The electron affinity of the hydrogen (H) atom is 0.75 eV.

Helium (He) has no positive electron affinity: its atomic anion is unbound.